Crystal & Space group & Functional & Theoretical band gap [eV] & experiment \\
\hline
orthorhombic GdScS3 & Pnma & HSE06 & 2.80 & band gap = 2.1 eV (optical band gap) \\